1. SbTaO4 [I41/a]: evGW@r²SCAN calculated Eg^dir 3.950 eV [experimental value: SbTaO4 (Pna21): band gap = 3.7 eV (powder, diffuse reflectance)]
2. ZnInGaO4 [#63]: r2SCAN modulus of the indium nuclear quadrupole coupling e²Qq/h 133 MHz, frequency of the uppermost In NQR line 22.2 MHz, EFG tensor eigenvalue Vzz for Ga 5.69 ×10²¹ V/m², (Vxx − Vyy)/Vzz at the Ga site 0.68, modulus of the gallium nuclear quadrupole coupling e²Qq/h 23.5 MHz, frequency of the uppermost Ga NQR line 12.6 MHz
3. Ga2SiN3 [Pnnm]: r2SCAN ΔHf -0.8 eV per atom
4. interface between Al2Hf2O7 and 4H-SiC: r²SCAN with hybrid band edges (remark: a learned potential made the glass) valence band discontinuity (barrier for holes from the semiconductor into the insulator) 2.27 eV